Task: give the experimental result for Nd2NCl3 (Pbcn, Z = 4, single crystal, single-crystal X-ray diffraction).
Answer: volume of the unit cell 566 Å³

Task: give the experimental result for Tb2CuGe4O12 (P-1, Z = 1, diffraction).
Answer: volume of the unit cell 253 Å³

Q: What volume of the unit cell has been measured for Cs5Cu3Cl6I2 (orthorhombic, 1D chain structure, Cmcm, Z = 4, single crystal, single-crystal x-ray diffraction)?
A: 2170 Å³.

Q: What volume of the unit cell has been measured for Sb4Cl2O5 (P21/c, Z = 2, 293 K, diffraction)?
A: 429 Å³.